Measured properties

When Ti5Al2C3 (R-3m, hexagonal axes, Z = 3, powder, X-ray diffraction) is measured, the unit cell volume is 392.1 Å³. Researchers measured GaCu(CN)4 (P-43m, 10 atoms per cell, X-ray powder diffraction) and found that its unit cell volume is 188 Å³. When KF (Fm-3m, Z = 4, 298 K) is measured, the unit cell volume is 152.9 Å³. When TiAl3 (TiAl3 type (DO22), I4/mmm, 8 atoms per cell) is measured, the unit cell volume is 127.5 Å³. When MnS (α, NaCl type, Fm-3m, 8 atoms per cell) is measured, the unit cell volume is 142.2 Å³. Researchers measured FeHO2 (Cmcm, Z = 4, diffraction) and found that its unit cell volume is 148.1 Å³. Researchers measured Rh2Sr (C15, Fd-3m, 24 atoms per cell) and found that its unit cell volume is 457.6 Å³. Researchers measured Zn4B6SeO12 (I-43m, Z = 2, 220 K, diffraction) and found that its unit cell volume is 453.4 Å³.